{"formula": "Ba2CaAg2", "sg": "P4/mbm", "xc": "r2SCAN meta-GGA", "shear modulus [GPa]": 10.7, "Young's modulus [GPa]": 27.6, "Poisson ratio": 0.30, "density [g/cm³]": 4.79, "hydrostatic bulk modulus [GPa]": 22.5, "universal anisotropy index": 0.79}
{"formula": "Cu2ZnI4", "sg": "P-42m, No. 111", "xc": "HSE06 hybrid DFT", "remark": "without LO-TO splitting", "top optical phonon [cm⁻¹]": 170}
{"formula": "LiBeP", "sg": "P4/nmm, No. 129", "case": "P-site vacancy (V_{P}), in the growth that favours it most", "xc": "r2SCAN with HSE06 band edges", "formation energy with Fermi level in mid gap [eV]": 1.50}
{"formula": "K3Y(BO3)2", "sg": "Pnnm, No. 58", "xc": "r2SCAN meta-GGA", "elastic constant (C11) [GPa]": 75.1, "elastic constant (C12) [GPa]": 58.3, "elastic constant (C13) [GPa]": 37.7, "elastic constant (C22) [GPa]": 191, "elastic constant (C23) [GPa]": 66.7, "elastic constant (C33) [GPa]": 191}
{"formula": "RbBe4(BO3)3", "sg": "Pnma, No. 62", "xc": "r2SCAN meta-GGA", "volume [Å³ per atom]": 10, "experiment": "volume = 10.44 Å³/atom (295 K, diffraction)"}
{"formula": "RbMgMnCl5", "sg": "C2/c, No. 15", "xc": "r2SCAN+U+rVV10", "Neel temperature [K]": 1.5, "mean field temperature [K]": 2.2, "Curie Weiss temperature [K]": -2.6, "magnon bandwidth [meV]": 0.25, "fastest magnon speed [km/s]": 0.17, "slowest magnon speed [km/s]": 0.07}
{"formula": "SnGe", "sg": "P3m1, No. 156", "case": "at 4.5 GPa", "xc": "r2SCAN-L", "volume [Å³ per atom]": 27}
{"formula": "Sr2Bi2O7(001) surface", "sg": "Imma, No. 74", "case": "top layer half a plane of O, then half a plane of Sr2Bi2, half a plane of O and O, from the bulk band edges", "xc": "r2SCAN meta-GGA", "surface ionization energy [eV]": 6.4}
{"formula": "C22H28K2O14", "sg": "P-1", "xc": "r2SCAN+rVV10", "bulk modulus [GPa]": 22}
{"formula": "Ba7Nb4MoO20", "sg": "P3m1, No. 156", "xc": "HSE06 hybrid DFT", "calculated least direct gap [eV]": 4.09, "calculated band gap with spin-orbit coupling [eV]": 4.04}
{"formula": "GeS2", "sg": "I-42d, No. 122", "xc": "r2SCAN meta-GGA", "rms displacement at 298 K (Ge, c) [Å]": 0.103, "rms displacement at 298 K (Ge, perpendicular to c) [Å]": 0.106, "rms displacement at 298 K (S, c) [Å]": 0.133, "rms displacement at 298 K (S, perpendicular to c) [Å]": 0.117}
{"formula": "HfTi2PdNi3Sb4", "sg": "Pm", "xc": "MS-B86bl", "energy of formation [eV per atom]": -0.5}
{"formula": "Sc6PdSb2", "sg": "P-62m, No. 189", "xc": "r2SCAN meta-GGA", "remark": "metallic, and in good metals electrons carry most of the heat", "bulk over shear modulus": 1.81, "longitudinal sound speed [km/s]": 5.20, "transverse sound speed [km/s]": 2.93, "mean sound speed [km/s]": 3.26, "Debye temperature [K]": 343, "minimum lattice thermal conductivity [W/(m K)]": 0.77}
{"formula": "YScO3", "sg": "Ibca", "case": "interstitial O", "xc": "HSE06 hybrid DFT", "remark": "further charges may be stable", "transition level above valence band (0/-2) [eV]": 2.24, "transition level below conduction band (0/-2) [eV]": 3.39}
{"formula": "CrSb(SeO3)4", "sg": "P21/c", "xc": "r2SCAN+U", "largest spin moment within a sphere [μB]": 2.42, "mean spin splitting in the top 1 eV of filled states [eV]": 0.006, "mean spin splitting in the bottom 1 eV of empty states [eV]": 0.045, "best other order less best altermagnet [meV per magnetic atom]": 0.0}
{"formula": "LaLi5F8", "sg": "I-4m2, No. 119", "xc": "GGA-PBEsol", "lowest optical phonon at the zone centre (negative if imaginary) [cm⁻¹]": -44.56, "mean electronic relative permittivity": 2.266, "long-wavelength refractive index (mean over directions)": 1.505, "birefringence (extraordinary less ordinary index)": 0.003}
{"formula": "Fe2Pt3Ni", "sg": "C2/m", "xc": "EAM (force field)", "lowest optical phonon at the zone centre (negative if imaginary) [cm⁻¹]": 72.89}
{"formula": "cubic GeTe(111)/Zn2SiO4(21-31) junction", "xc": "r2SCAN+rVV10", "work of separation [J/m²]": 0.984, "shortest distance across [Å]": 1.88, "interface dipole [eV]": -0.311}
{"formula": "Pd9CoSn2", "sg": "P4/mmm, No. 123", "xc": "r2SCAN meta-GGA", "density of states within about 0.4 eV of the Fermi level [states/eV per atom]": 0.775, "spin polarisation near the Fermi level [%]": -37.47, "largest spin moment on one atom [μB]": 2.397}
{"formula": "Au8Ag", "case": "(110)-oriented film, about 12 Å thick ({100} on the underlying cubic axes), with Cu for the outermost Au", "xc": "r2SCAN meta-GGA", "work function [eV]": 4.2}
{"formula": "NaSF5", "sg": "Pnma, No. 62", "xc": "r2SCAN meta-GGA", "electron mass (along b) [m_e]": 4.1, "electron mass (along a) [m_e]": 8.7, "electron mass (along c) [m_e]": 14}
{"formula": "Pd4S(100)/rhombohedral MoS2(0001) junction", "xc": "r2SCAN+rVV10", "remark": "this method failed a lab check: work of separation", "work of separation [J/m²]": 1.29}
{"formula": "Cr2GeC MAX phase", "xc": "optB88-vdW", "isotropic shear modulus [GPa]": 86.8, "isotropic Young's modulus [GPa]": 225, "isotropic Poisson's ratio": 0.294, "elastic constant C11 [GPa]": 278, "elastic constant C12 [GPa]": 132, "elastic constant C13 [GPa]": 124, "experiment": "shear modulus = 80 GPa (211 MAX phase), Young's modulus = 245 GPa, Poisson's ratio = 0.29 (211 MAX phase)"}
{"formula": "Pb6ZrO8", "sg": "I4/mmm, No. 139", "xc": "r2SCAN meta-GGA", "calculated least direct gap [eV]": 2.35}